First-principles data

Calculations on TiV3O9 (space group Cc) with r2SCAN+U yield a vibrational Helmholtz free energy at 50 K of 72 meV/atom, a vibrational Helmholtz free energy at 100 K of 70 meV/atom, a vibrational Helmholtz free energy at 200 K of 60 meV/atom, a vibrational Helmholtz free energy at 298 K of 43 meV/atom, a vibrational Helmholtz free energy at 600 K of -44 meV/atom and a vibrational Helmholtz free energy at 1000 K of -215 meV/atom.
With DFT (LDA), we obtain for a Ge dopant on a P site in SrRuP2O8 (space group C2/m) (1 of 6 replaced) (remark: doubtful: the moment doesn't fit the electron count, so bands are partly filled on this k-mesh) a M_tot per cell of 6.81 Bohr magnetons and a maximum local spin moment of 1.476 Bohr magnetons.
With DFT (r2SCAN), we obtain for EuHfF7 (space group P21) (remark: the magnetic order is undecided) a magnetization M of 0.67 Bohr magnetons per atom.
Calculations on Ag2TeO2 (space group P321) with r2SCAN+rVV10 yield a calculated Eg (direct) of 0.68 eV.
Calculations on Sc3PtAu2 (space group P4/mmm) with hybrid DFT (HSE06) (remark: doubtful) yield a D(E) averaged from about 0.2 eV below to about 0.2 eV above EF of 0.485 states/eV per atom.
With DFT (r2SCAN), we obtain for Hf2Rh2In (space group P4/mbm) (remark: metallic, and in good metals electrons carry most of the heat) a B/G ratio of 2.71, a longitudinal sound velocity vL of 4.42 km/s, a speed of sound (transverse waves) of 2.20 km/s, a Debye sound velocity vD of 2.47 km/s, a Debye temperature θD of 278 K and a minimum lattice thermal conductivity κ_min of 0.71 W/m-K.
Calculations on SrLaPt2 (space group P21/m) with DFT (r2SCAN) yield a maximum ρλ over the transport axes of 24.1 ×10⁻¹⁶ Ω m².
Calculations on Na2(SH)Br (space group P21/m) with DFT (r2SCAN) yield a ΔHf of -1.21 eV atom⁻¹.
Calculations on BiAlCl6 (space group P21/c) with r2SCAN+rVV10 yield a single-axis rms displacement u_rms (Bi, 0 K) of 0.041 Å, a single-axis rms displacement u_rms (Al, 0 K) of 0.059 Å and a single-axis rms displacement u_rms (Cl, 0 K) of 0.068 Å.
Calculations on ZrS (zirconium monosulfide) (space group P4/nmm) with DFT-PBEsol yield a D(E) averaged from about 0.2 eV below to about 0.2 eV above EF of 0.663 states/eV per atom, a Hill-averaged shear modulus GH of 58.97 GPa, a polycrystalline Young's modulus (Hill) of 155.0 GPa, an elastic stiffness c11 of 215.7 GPa, an elastic stiffness c12 of 155.3 GPa and an elastic stiffness c13 of 75.85 GPa.
With hybrid DFT (HSE06), we obtain for TiAl (titanium monoaluminide) (space group Pnma) an atomic volume of 15.9 Å³/atom.
Calculations on CaB2C16 (space group C2/m) with DFT (r2SCAN) yield an atomic volume of 11.5 Å³/atom.
Calculations on Ga2TeSe2 (space group I41md) with DFT (r2SCAN) yield a magnetization M of 0.00 Bohr magnetons per atom.
With r2SCAN + SOC, we obtain for p-type carriers in ScNiP (space group Pnma) (remark: The undoped crystal's own electrons and holes change the coefficient by 10 μV/K or more up to 10²⁰ per cm³ at 300 K, up to 10²⁰ at 600 K and up to 10²¹ at 900 K, and the second set's often at heavier doping and lower temperature too. Those values, of which some even have their sign reversed, hang on the overlap, and on giving electrons and holes the same relaxation time. r2SCAN can close a real gap. HSE06 gives these bands no gap) a maximum power factor per unit relaxation time (PF/τ) at 300 K of 3.5 ×10¹⁰ W/(m K² s), a maximum power factor per unit relaxation time (PF/τ) at 600 K of 8.2 ×10¹⁰ W/(m K² s) and a maximum power factor per unit relaxation time (PF/τ) at 900 K of 10 ×10¹⁰ W/(m K² s).
With DFT (r2SCAN), we obtain for Fr2NaMgF6 (space group Fm-3m) an atomic volume of 16.8 Å³/atom.
With r2SCAN+rVV10, we obtain for 1T-HfTe2 (space group P-3m1) a coefficient of thermal expansion (CTE) in the a direction at 300 K of 13.3 10⁻⁶/K, a linear thermal expansion coefficient αb at 300 K of 13.3 10⁻⁶/K and a lattice thermal expansion coefficient (1/c)(dc/dT) at 300 K of 16.7 10⁻⁶/K.
Calculations on Ba2SrInO (space group P4/mmm) with DFT-PBEsol (remark: without LO-TO splitting) yield a highest optical phonon frequency at Γ of 216 cm⁻¹.
Calculations on Cu2Cr3HfSe8 (space group R-3m) with DFT (r2SCAN) yield a single-axis rms displacement u_rms (Cu, 298 K) of 0.104 Å, a single-axis rms displacement u_rms (Cr, 298 K) of 0.086 Å, a single-axis rms displacement u_rms (Hf, 298 K) of 0.104 Å and a single-axis rms displacement u_rms (Se, 298 K) of 0.088 Å.
Experimentally, CuGaS2 (I-42d) has a volume of 18.72 Å³/atom (diffraction). Calculations on CuGaS2 (copper thiogallate) (space group Pmn21) with DFT (r2SCAN) yield an atomic volume of 18.8 Å³/atom.
Calculations on K4CuV5O15Cl (space group P4) with r2SCAN+U yield an average Bader volume per K atom of 20.6 Å³, an average Bader volume per Cu atom of 9.5 Å³, an average Bader volume per V atom of 7.7 Å³, an average Bader volume per O atom of 17.8 Å³ and an average Bader volume per Cl atom of 29.7 Å³.
With DFT (r2SCAN), we obtain for Mg2RuIrP2 (space group Ibam) a Drude plasma energy ħΩ_p of 3.09 eV, a √⟨v_F²⟩ of 4.09 ×10⁵ m/s, a ρ0λ product of 22.3 ×10⁻¹⁶ Ω m², a minimum plasma frequency of 2.57 eV, an ωp,max of 3.37 eV and an electrical resistivity times electron mean free path (ρ·λ) for transport along the best axis of 19.4 ×10⁻¹⁶ Ω m².
With r2SCAN with HSE06 band edges, we obtain for a Mg dopant on a La site in BaLa2PdO5 (space group P4/mbm) (in the growth limit that most favours this defect) (remark: further charges may be stable) a ΔHf (EF = E_VBM + Eg/2) of 0.86 eV.
Calculations on BaCd3Br8 (space group R-3m) with r2SCAN+rVV10 yield an electron DOS effective mass of 0.33 m_0, an effective density of states in the conduction band at 300 K of 4.7e+18 per cm³, an energy of the next conduction band above the lowest one of 0.72 eV, a mh* of 1.8 m_0, a mh* (DOS) of 8.4 m_0 and a valence band effective density of states Nv at 300 K of 6.1e+20 per cm³.
Calculations on Sc4GeC2Sb (space group P-6m2) with DFT (r2SCAN) yield an average Bader volume per Sc atom of 10.6 Å³, an average Bader volume per Ge atom of 28.6 Å³, an average Bader volume per C atom of 18.0 Å³ and an average Bader volume per Sb atom of 31.8 Å³.